Computed values

According to HSE, Sc2InGaO6 (P-3m1) (-2% uniaxial strain along [0001]) has a lattice constant a of 3.383 Å, a lattice constant c of 12.17 Å, a density of 5.100 g/cm³, a mean distance to the nearest neighbour of 2.055 Å, a shortest distance from O to its first shell of neighbours of 1.953 Å and a longest distance from O to its first shell of neighbours of 2.203 Å.
At the r²SCAN level, the W_Ti defect (site 3 of 3) in Ti5Pd (Cmmm) (5% W) shows a lattice constant a of 4.464 Å, a lattice constant b of 13.74 Å, a lattice constant c of 3.204 Å, a mean distance from the doped site to its 14 nearest neighbours of 2.940 Å and a change in volume per atom of -0.559 %.
Experiment gives Th3Si2 (P4/mbm) a = 7.835, c = 4.154 Å (diffraction). According to PBE0, Th3Si2 (P4/mbm) has a lattice constant a of 7.874 Å and a lattice constant c of 4.131 Å.
According to r²SCAN, the Ag_Ru defect in Ru2Ni3PtAl6 (P4/mmm) (1 in 8) has a lattice constant a of 2.999 Å, a mean distance from the doped site to its 14 nearest neighbours of 2.779 Å and a change in volume per atom of 0.601 %.
According to GGA-PBEsol, BaLaZnNbO6 (P1) (-1% uniaxial strain along [001]) has a lattice constant a of 5.669 Å, a lattice constant b of 5.670 Å, a lattice constant c of 5.630 Å, a density of 6.776 g/cm³, a mean distance to the nearest neighbour of 2.097 Å and a shortest distance from Ba to its first shell of neighbours of 2.606 Å.
At the GGA-PBEsol level, Zr3PdZn2 (P4/mmm) shows a lattice constant a of 3.320 Å, a lattice constant c of 9.746 Å, a density of 7.896 g/cm³ and a mean distance to the nearest neighbour of 2.853 Å.
According to HSE, F substituting for O (site 1 of 4) in Sc2PbZrO6 (Pmn21) (1 in 24) has a lattice constant a of 7.845 Å, a lattice constant b of 5.818 Å, a lattice constant c of 5.488 Å, a mean distance from the doped site to its 3 nearest neighbours of 2.293 Å and a change in volume per atom of 0.469 %.
Experiment gives Cs3Bi2Br9 (P-3m1) a = 7.967, c = 9.842 Å (layered vacancy-ordered perovskite, 300 K, powder XRD). According to HSE, trigonal cesium bismuth bromide has a lattice constant a of 8.138 Å and a lattice constant c of 10.035 Å.
At the r²SCAN+rVV10 level, C2GeSi (R3m) (at 4 GPa) shows a lattice constant a of 2.871 Å, a lattice constant c of 38.71 Å, a density of 4.497 g/cm³, a mean distance to the nearest neighbour of 1.836 Å, a shortest distance from C to its first shell of neighbours of 1.535 Å and a longest distance from C to its first shell of neighbours of 1.840 Å.
According to rVV10, HfMo2Se2Te4 (P3m1) has a lattice constant a of 3.635 Å, a lattice constant c of 21.13 Å, a density of 7.132 g/cm³ and a mean distance to the nearest neighbour of 2.749 Å.
According to r²SCAN, the In_Mg defect in MgHfNiZn (F-43m) (1 in 8) has a lattice constant a of 6.316 Å, a mean distance from the doped site to its 8 nearest neighbours of 2.772 Å and a change in volume per atom of 0.270 %.
At the PBE+D3 level, barium zinc pyrophosphate (P-1) shows a lattice constant a of 5.342 Å, a lattice constant b of 7.342 Å, a lattice constant c of 7.600 Å, a cell angle α of 102.60 degrees, a cell angle β of 92.56 degrees and a cell angle γ of 94.04 degrees.
At the GGA-PBEsol level, a (001) film of scandium monogermanide (about 10 Å thick) shows a lattice constant a of 3.849 Å, a mean distance to the nearest neighbour of 2.725 Å and a height between the outermost atoms of 7.538 Å.
At the r²SCAN level, Sc4Si3 (I-43d) shows a lattice constant a of 8.189 Å.
Experimentally, La4FeSb2Se10 (Pbcm) has a = 15.596, b = 7.869, c = 13.96 Å (293 K, diffraction, on the paper's own axes). According to PBE0, La4FeSb2Se10 (Pbcm) has a lattice constant a of 15.642 Å, a lattice constant b of 7.954 Å and a lattice constant c of 13.963 Å.
According to r²SCAN, the Mg_Ga defect (next to 4 Sb) in Ga3AlAsSb3 (Pmm2) (1 in 12) has a lattice constant a of 4.263 Å, a lattice constant b of 8.548 Å, a lattice constant c of 6.049 Å, a mean distance from the doped site to its 4 nearest neighbours of 2.728 Å and a change in volume per atom of 0.881 %.
At the r²SCAN level, ordered In0.6Ga0.4P (C2) shows a lattice constant a of 12.74 Å, a lattice constant b of 5.724 Å, a lattice constant c of 9.015 Å, a density of 4.539 g/cm³, a mean distance to the nearest neighbour of 2.422 Å and a β of the conventional cell of 134.7 °.
In experiments on Ta3O8 (Pmma), a = 16.702, b = 3.84, c = 8.929 Å (diffraction, on the paper's own axes). According to r²SCAN, Ta3O8 (Pmma) (-0.75% uniaxial strain along [010]) has a lattice constant a of 16.86 Å, a lattice constant b of 3.854 Å, a lattice constant c of 9.045 Å, a density of 7.579 g/cm³, a mean distance to the nearest neighbour of 1.947 Å and a shortest distance from O to its first shell of neighbours of 1.898 Å.
In experiments on CsPbCl3 (Pm-3m), a = 5.61 Å (cubic perovskite) and the density is 4.168 g/cm³ (cubic perovskite, 323 K, X-ray). At the r²SCAN level, cubic cesium lead chloride shows a lattice constant a of 5.667 Å, a density of 4.073 g/cm³, a mean distance to the nearest neighbour of 3.068 Å, a shortest distance from Cl to its first shell of neighbours of 2.834 Å and a longest distance from Cl to its first shell of neighbours of 2.834 Å.
According to r²SCAN, Bi substituting for Sn in SnGeSi3 (R-3m) (1 in 6) has a lattice constant a of 4.051 Å, a lattice constant c of 49.74 Å, a mean distance from the doped site to its 4 nearest neighbours of 2.668 Å and a change in volume per atom of 0.689 %.
When TiCo3 (Pm-3m) is measured, a = 3.612 Å (295 K). At the r²SCAN level, γ′-TiCo3 (remark: doubtful) shows a lattice constant a of 3.586 Å, a density of 8.089 g/cm³, a mean distance to the nearest neighbour of 2.536 Å, a shortest distance from Co to its first shell of neighbours of 2.536 Å and a longest distance from Co to its first shell of neighbours of 2.536 Å.
According to r²SCAN, V15Al (Pm-3m) has a lattice constant a of 5.984 Å.
At the r²SCAN level, the Ag_Ni defect (site 3 of 4) in Ni9ZnGa2 (P4/mmm) (1 in 36) shows a lattice constant a of 3.561 Å, a lattice constant c of 10.61 Å, a mean distance from the doped site to its 12 nearest neighbours of 2.585 Å and a change in volume per atom of 1.335 %.
At the r²SCAN level, Y5Cu4Ga (P4/mmm) (at 4 GPa) shows a lattice constant a of 3.425 Å, a lattice constant c of 17.18 Å, a density of 6.332 g/cm³, a mean distance to the nearest neighbour of 2.959 Å, a shortest distance from Y to its first shell of neighbours of 2.946 Å and a longest distance from Y to its first shell of neighbours of 3.620 Å.